First-principles data

Crystal, Symmetry, Case, observed, Theory, Cell volume per atom [Å^3/atom]
BiFeO3, P4mm, -, BiFeO3 (R3c): volume = 12.48 Å³/atom (diffraction), r2SCAN+U, 13.3
Ge1 Hf2, "I4/mcm, #140", -, -, PET-OMAD-S (machine-learned potential), 18.8
TlBiS2, R-3m, at 4 GPa, "TlBiS2 (R-3m) at ambient pressure: volume = 26.59 Å³/atom (295 K, diffraction)", PET-OMAD-S (machine-learned potential), 24.1
Ba3 H2 O8 Sn2, "P1, #1", -, -, r2SCAN+rVV10, 13.7
CaMn4O8, R-3m, -1% biaxial strain in the (0001) plane, -, DFT (PBEsol), 11.5
Sb5 Te4, "P3̄m1, #164", -, -, DFT (r2SCAN), 32.8
Bi1 La1 Mg1 O6 Te1, "R3, #146", -, -, DFT (r2SCAN), 15.6
Ca2 Li1 Pt2, "Immm, #71", -, -, DFT (r2SCAN), 20.8
Li3PdSi, R3m, -, -, DFT (PBEsol), 13.7
CuAu-type In₀.₅Ga₀.₅P, -, -, -, DFT (PBEsol), 22.6
Ag2 Ba1 Se2, "I4/mmm, #139", -, -, r2SCAN+rVV10, 24.5
fluorite-type CoSi₂, -, at 2 gigapascals, CoSi2 (Fm-3m) at ambient pressure: volume = 12.87 Å³/atom (diffraction), DFT (r2SCAN), 12.4